When Mn₂ScB₆ (Immm, No. 71) (spins alternating (010) planes) is calculated with DFT-PBEsol, the mean atomic volume is 8 Å3/atom.
When Sn₃ZnLi₂Ti₆ (C2/m, No. 12) is calculated with DFT-PBEsol, the mean atomic volume is 17 Å3/atom.
When Ag₂AuPt (R3̄m, No. 166) (+1.2% uniaxial strain along [0001]) is calculated with PET-MAD-S 1.6 (machine-learned potential), the mean atomic volume is 17 Å3/atom.
We ran PET-OMat-S (machine-learned potential) on PtCe (Cmcm, No. 63) (+1.2% uniaxial strain along [100]) and found that its mean atomic volume is 24 Å3/atom. In experiments on unstrained PtCe (Cmcm), the volume is 23.78 Å³/atom (diffraction).
When Hf2ZrN4 (Cmcm) is calculated with DFT-r2SCAN, the mean atomic volume is 12 Å3/atom.
We ran DFT-PBEsol on Ta3VC4 (Pm-3m) and found that its mean atomic volume is 11 Å3/atom.
We ran r2SCAN+rVV10 on CH₆ClNO (Pbcm, No. 57) and found that its mean atomic volume is 10 Å3/atom. As measured, it has a volume of 10.24 Å³/atom (100 K, diffraction).
We ran r2SCAN+U on PuLiRbCl₆ (P3̄1c, No. 163) and found that its mean atomic volume is 32 Å3/atom.